First-principles data

Crystal & Symmetry & System & lab value & Functional & Calculated energy band gap [eV] \\
\hline
C$_{10}$H$_{14}$N$_{4}$NiO$_{10}$ & P$\bar{1}$, #2 & - & - & HSEsol & 4.05 \\
V$_{2}$MnAg$_{2}$SrO$_{8}$ & C2/c, #15 & - & - & DFT-HSE06 & 2.92 \\
ZnSnO$_{2}$ & P2$_{1}$/m, #11 & under 10 GPa & - & HSE06@PBE & 0.91 \\
In$_{2}$Li$_{2}$SiS$_{6}$ & Cc, #9 & based on the r2SCAN crystal structure & band gap = 3.61 eV (powder) & r2SCAN's gap plus its shift to 300 K, by r2SCAN's harmonic phonons, and in part a learned potential's expansion of a structure that it relaxed and DFT didn't & 2.28 \\